Formula; Space group; Case; Method; Remark; Result; lab value
rubidium thallium plutonium fluoride (RbTlPuF₆); P3̄1c, no. 163; -; r²SCAN; -; hole mass (in the ab plane) 48 m_e; -
iron cobalt silicide (FeCoSi); Pnma, no. 62; (100) surface; r²SCAN; -; work function 4.41 eV; -
zinc-blende GaN; F-43m; -; HSE; -; volume 11.4 Å³ per atom; GaN (P63mc): volume = 11.52 Å³/atom (diffraction)
francium gadolinium telluride (FrGdTe₂); R3̄m, no. 166; gadolinium-155 Mössbauer spectra; r2SCAN+rVV10; -; "isomer shift against a source in SmPd3 (Gd) 0.54 mm/s; quadrupole coupling (Gd) 0.54 mm/s; field gradient Vzz (Gd) 1.23 ×10²¹ V/m²; field gradient's asymmetry (Gd) 0.05"; -
bismuth aluminum sulfide (Bi₃AlS₆); Cmc2₁, no. 36; -; r2SCAN shifted to the HSE06 gap with spin–orbit coupling; -; "calculated onset above band gap 0.08 eV; onset of direct absorption at 10 per μm 2.03 eV; direct absorption at 589 nm 13 per μm; efficiency of an ideal solar cell 0.5 μm thick by direct absorption 26.9 %"; -
In₂AlN₂Sb; P3m1, no. 156; -; r2SCAN+SOC; -; formation energy -0.24 eV per atom; -
Ba₄LaTiNb₃O₁₅; P3m1, no. 156; -; r²SCAN; -; "refractive indices for light polarised (across c) 2.262; refractive indices for light polarised (along c) 2.116"; -
ordered GeSe₀.₂₅S₀.₇₅; P1̄, no. 2; (001) surface; r²SCAN; -; surface energy 0.10 J/m²; -
nickel phosphide (Ni₃P); Cmcm, no. 63; -; r²SCAN; -; "plasma energy 4.1 eV; root mean square Fermi speed 0.42 ×10⁶ m/s; states of both spins at Fermi level 0.39 per eV per atom; electron phonon coupling lambda 0.17; transport electron phonon coupling 0.18; phonon energy below which half of the transport coupling lies 19 meV"; -
thallium cadmium neptunium oxide (TlCd₂NpO₆); R3, no. 146; -; r²SCAN; -; "electrons per atom (filled shells, Np 6d) 1.8; band centre from the valence band top (filled shells, Np 6d) -4.02 eV; electrons per atom (filled shells, Np 5f) 3.5; band centre from the valence band top (filled shells, Np 5f) -2.40 eV; electrons per atom (filled shells, O 2p) 4.7; band centre from the valence band top (filled shells, O 2p) -2.61 eV"; -
Al₂CO; R3̄m, no. 166; -; r²SCAN; -; "energy above hull 85 meV/atom; cohesive energy 5.83 eV/atom; density 3.44 g/cm³"; Al2CO (wurtzite, P63mc): density = 3.09 g/cm³ (X-ray density)
intermetallic Ti₂Ni₉Ga; P4/mmm, no. 123; -; r²SCAN; -; "electrons per atom (filled shells, Ti 3d) 3.0; band centre from the Fermi level (filled shells, Ti 3d) -2.76 eV; electrons per atom (filled shells, Ni 3d) 8.8; band centre from the Fermi level (filled shells, Ni 3d) -2.04 eV; electrons per atom (filled shells, Ga 4s) 1.3; band centre from the Fermi level (filled shells, Ga 4s) -7.44 eV"; -
lithium rhodium titanium oxide (Li₄RhTiO₆); C2, no. 5; -; r²SCAN; -; "energy above hull 17 meV/atom; cohesive energy 5.00 eV/atom; density 4.31 g/cm³"; -
strontium lead sulfide (SrPb₄S₅); Immm, no. 71; -; r2SCAN shifted to the HSE06 gap with spin–orbit coupling; -; "calculated onset above band gap 0.09 eV; onset of direct absorption at 10 per μm 1.82 eV; direct absorption at 589 nm 22 per μm; efficiency of an ideal solar cell 0.5 μm thick by direct absorption 26.5 %"; -
lithium cobalt nitride (Li₇CoN₄); P4₂/nmc, no. 137; -; r²SCAN; -; "mean Bader basin volume (Li) 3.0 Å³; mean Bader basin volume (Co) 9.1 Å³; mean Bader basin volume (N) 18.9 Å³"; -
RbAuSe2; P4/mbm; -; r2SCAN+rVV10; -; calculated least direct gap with spin-orbit coupling 1.43 eV; -
molybdenum copper sulfide (MoCu₃S₄); P4̄3m, no. 215; cell parameters taken from MoCu₃Se₄; PBEsol+DMFT; -; "largest lasting moment of a d shell in the paramagnet 0.767 μB; largest instantaneous moment of a d shell 1.831 μB; mass enhancement of the quasiparticles 1.478"; -
Al4NP2Sb; Pm; -; GGA-PBEsol; -; formation energy -0.38 eV per atom; -
orthorhombic TlAgTe(100) on rock-salt PbPo(111); -; -; r2SCAN+rVV10; -; "work of separation 0.72 J/m²; shortest distance across 3.31 Å; interface dipole -0.10 eV"; -
strontium ytterbium osmium oxide (Sr₂YbOsO₆); P2₁/c, no. 14; -; r2SCAN shifted to the HSE06 gap; -; "refractive index at long wavelengths 2.22; electronic permittivity 4.92; refractive index at 589 nm 2.47; birefringence at long wavelengths 0.133; birefringence at 589 nm 0.404; onset of direct absorption at 1 per μm 2.37 eV"; -
yttrium zirconium sulfide (Y₂Zr₂S₇); Imm2, no. 44; -; r²SCAN; -; "energy above hull 85 meV/atom; cohesive energy 5.65 eV/atom; density 4.44 g/cm³"; -
TlFeS2; C2/m; -; r²SCAN; -; "density 5.49 g/cm³; energy above competing phases -34 meV/atom; cohesive energy 3.74 eV/atom"; TlFeS2 (raguinite): density = 6.4 g/cm³
intermetallic Hf₁₉Os₂₅Ga₁₁; I4, no. 79; V_Ga⁰, Ga-rich growth conditions; r²SCAN; -; formation energy 2.88 eV; -
amorphous TiO₂-HfO₂-SrO (31 mol% HfO₂ and 11 mol% SrO, balance TiO₂); -; -; r2SCAN with HSE06's shift; a learned potential made the glass; "calculated Tauc gap 4.240 eV; refractive index at 633 nm 2.216"; -